Simulation summary

[r2SCAN meta-GGA] tetragonal Ba2PdIn7 [P-4m2]: minimum In–In interatomic distance = 2.82 angstrom, nearest-neighbour Pd–In distance = 2.82 angstrom, nearest-neighbour Ba–In distance = 3.74 angstrom
[r2SCAN meta-GGA] ScNi6Al6 [Immm]: elastic constant C44 = 60.4 GPa, elastic constant C55 = 102 GPa, elastic constant C66 = 68.3 GPa
[r2SCAN+U] monoclinic Tl3UI2F6 [C2/m]: hull distance = 53 meV/atom, theoretical density = 5.42 g/cm3
[r2SCAN meta-GGA] monoclinic Y2Pt6Ga [C2/m]: density of states at the Fermi level with spin-orbit coupling = 0.47 per eV per atom
[r2SCAN meta-GGA] tetragonal Fr2CaH4 [I4/mmm]: energy offset between the first and second valence bands = 0.21 eV
[r2SCAN with spin–orbit coupling] tetragonal ZnIn2SnSb4 [I-42m], electrons (remark: The undoped crystal's own electrons and holes change the coefficient by 10 μV/K or more up to 10¹⁹ per cm³ at 600 K and up to 10¹⁹ at 900 K, and the second set's often at heavier doping and lower temperature too. Those values hang on the gap, and on giving electrons and holes the same relaxation time. r2SCAN usually makes a gap too narrow. HSE06 gives these bands a gap of 0.22 eV): maximum PF/τ at room temperature = 5.2 ×10¹⁰ W/(m K² s), maximum PF/τ at 600 K = 20 ×10¹⁰ W/(m K² s), maximum PF/τ at 900 K = 40 ×10¹⁰ W/(m K² s)
[HSE06 with spin–orbit coupling] orthorhombic BaGe [Cmcm]: intrinsic Seebeck coefficient along the a axis at room temperature = -1 uV/K, intrinsic Seebeck coefficient along the a axis at 600 K = -3 uV/K, intrinsic Seebeck coefficient along the a axis at 900 K = -6 uV/K, thermopower S (undoped, b direction, 300 K) = -63 uV/K, thermopower S (undoped, b direction, 600 K) = -98 uV/K, thermopower S (undoped, b direction, 900 K) = -129 uV/K
[r2SCAN+D3(BJ)-ATM+SOC] monoclinic InGaAl4P2Sb4 [Cm]: E_f = -0.32 eV/atom
[r2SCAN meta-GGA] trigonal Ba3CaIr2O9 (10-10) [P-3m1], terminated by half a plane of O, with BaCaO beneath: work function φ = 4.02 eV
[r2SCAN meta-GGA] tetragonal Sc4BBi2 [I4/mmm]: elastic constant C11 = 157 GPa, elastic constant C12 = 22.7 GPa, elastic constant C13 = 25.5 GPa, elastic constant C33 = 161 GPa, elastic constant C44 = 23.6 GPa, elastic constant C66 = 43.8 GPa
[r2SCAN meta-GGA] triclinic Ag2AlSbS4 [P1] (remark: signs depend on the cell's orientation): EO coefficient r52 = -5.84 pm/V, EO coefficient r63 = -5.39 pm/V, EO coefficient r11 = -5.29 pm/V, EO coefficient r62 = -4.86 pm/V, EO coefficient r53 = -4.44 pm/V, EO coefficient r23 = -3.76 pm/V
[r2SCAN shifted to the HSE06 gap] InAlP2 [P-4m2]: static refractive index n(0) = 2.84, high-frequency dielectric constant ε∞ = 8.07, refractive index at a wavelength of 589 nm = 3.11, long-wavelength refractive-index anisotropy = 0.029, 589 nm birefringence = 0.020, photon energy hν at the 1 per micron onset of direct absorption = 2.52 eV; vs experimental value: InAlP2 (alloy, F-43m): refractive index = 2.9251 (film, at 1735.21 nm, spectroscopic ellipsometry at 1.735 µm)
[r2SCAN+rVV10] rocksalt SrTe [Fm-3m]: modulus of rigidity (G) = 23.3 GPa, Young's modulus (Y) = 57.8 GPa, transverse contraction ratio = 0.24, theoretical density = 4.83 g/cm3, bulk modulus under hydrostatic loading = 36.7 GPa, universal elastic anisotropy index = 1.0; vs experimental value: density = 4.83 g/cm³ (rock-salt), bulk modulus = 40 GPa (powder, high-pressure X-ray diffraction)
[r2SCAN+rVV10] monoclinic BiScSe3 [P2_1/m]: theoretical density = 5.78 g/cm3, E_hull (compound itself excluded from the hull) = 50 meV/atom, cohesive energy = 4.13 eV/atom
[r2SCAN with HSE06 band edges] monoclinic SrAl4O7 [C2/c], Cl_O center, lattice site 4e (0, 0.47, 0.25), growth environment where the defect forms most readily (remark: further charges may be stable): formation energy (charge +1, Fermi level at VBM) = -1.36 eV, formation energy (charge -1, Fermi level at VBM) = 9.44 eV
[r2SCAN+rVV10] chalcopyrite LiInSe2, absolute temperature 300 K: median mean free path of heat-carrying phonons = 100 nm, median group velocity of heat-carrying phonons = 1.7 km/s, median lifetime of heat-carrying phonons = 57 ps